First-principles data

Compound  Space group  Case  Theory  Remark  Result  experiment
tantalum tungsten nitride Ta2WN3  P-6  -  MACE-MPA-0 (machine-learned potential)  without LO-TO splitting  maximum zone-center phonon frequency (no LO-TO splitting) 455 cm^-1  -
Ba2PCl  R-3m  -  r2SCAN meta-GGA  -  calculated smallest valence-to-conduction band separation at the same k-point 1.45 eV  -
sodium indium sulfide NaInS2  R-3m  -  PBE0@PBE  -  calculated energy gap 3.51 eV  band gap = 2.3 eV
SrIr2Ge2  I4/mmm  (001) surface, another cut  r2SCAN+rVV10  -  E_surf 1.23 J/m²  -
cubic double perovskite barium zinc tungstate  -  temperature: 300  Boltzmann equation in r2SCAN  -  mean phonon thermal conductivity at room temperature calculated with the r2SCAN functional 4.55 W m⁻¹ K⁻¹  -
B2 MgY  -  -  GGA-PBEsol  -  stiffness matrix element C44 40.34 GPa; polycrystalline Poisson's ratio ν (Hill average) 0.288  C44 = 39 GPa
barium scandium oxide Ba3Sc4O9  R-3  -  r2SCAN meta-GGA  -  calculated smallest valence-to-conduction band separation at the same k-point 4.23 eV  -
L21 AlPd2Hf  -  at 4 GPa  GGA-PBEsol  -  DOS near E_F (about ±0.2 eV) 0.576 states/eV per atom; average v_F 4.673 10⁵ m/s  -
iridium(III) sulfide  Pbcn  -  r2SCAN meta-GGA  -  G 107 GPa; E-modulus 269 GPa  -
BaMg2Ir2 intermetallic  I4/mmm  -  r2SCAN meta-GGA  -  formation enthalpy -0.28 eV atom⁻¹  -
rhombohedral potassium niobate  -  -  LAK  -  m_e* 1.14 m_e  -
double perovskite NbScBa2O6  -  compare: mixture  PBEsol against the same mixture  -  E(compound) − E(competing-phase mixture) in PBEsol -83 meV/atom  -
lithium manganese oxide Li2MnO3  P31m  -  r2SCAN+U  -  formation enthalpy -2.14 eV atom⁻¹  Li2MnO3 (C2/m): formation enthalpy = -1230 kJ/mol (powder, quoted experimental value)
Ru4CoNiAl6 intermetallic  Cmmm  (010) facet, 6.2 Å film  r2SCAN meta-GGA  doubtful  vacuum work function 4.82 eV  -
rock-salt strontium selenide  -  -  GGA-PBEsol  -  stiffness matrix element C44 21.48 GPa; polycrystalline Poisson's ratio ν (Hill average) 0.239; speed of sound (longitudinal, polycrystalline) 4.287 km/s; polycrystalline transverse sound velocity 2.512 km/s; Θ_D (elastic) 267.9 K  -
Ti3Se2S4  C2/m  temperature: 600, bands: hse06, doping: 21  Boltzmann transport with scattering in proportion to the density of states (r2SCAN's bands fitted to HSE06's, with spin-orbit coupling)  -  n-type Seebeck coefficient S (n = 10²¹ cm⁻³, T = 600 K, τ⁻¹ ∝ DOS) -79 μV K⁻¹; p-type Seebeck coefficient S (p = 10²¹ cm⁻³, T = 600 K, τ⁻¹ ∝ DOS) -1 μV K⁻¹  -
cesium tin chloride CsSn2Cl5  I4/mcm  -  r2SCAN+rVV10  -  cell volume per atom 30.0 A^3/atom  volume = 30.91 Å³/atom (diffraction)
sodium uranium antimonide Na3U2Sb3  P6_3/mcm  -  GGA-PBE  -  crystal density 6.55 g/cm³; formation energy with respect to competing phases 76 meV/atom; crystal binding energy relative to isolated atoms 3.25 eV atom⁻¹; total DOS at the Fermi energy 1.20 per eV per atom  -
lithium monosilicide  I4_1/a  -  PBEsol, at 300 K with vibrations  -  atomic volume at room temperature with phonon contributions (PBEsol) 15.63 A^3/atom  volume = 15.70 Å³/atom (293 K, diffraction)
ordered Sr0.75Ca0.25S  Pm-3m  -  GGA-PBE  -  calculated energy gap 2.51 eV  -
Tl6Si2O7  R-3  -  DFT-LDA  -  formation enthalpy -1.67 eV atom⁻¹  -
In3P2N  I-4m2  -  PET-OMAD-S (machine-learned potential)  -  K_0 82 GPa  -
HgP2N4  I-4  -  r2SCAN meta-GGA  -  formation enthalpy -0.22 eV atom⁻¹  -
MnNaP2O7  C2  -  r2SCAN+U  -  magnetic moment per atom 0.00 μ_B/atom  -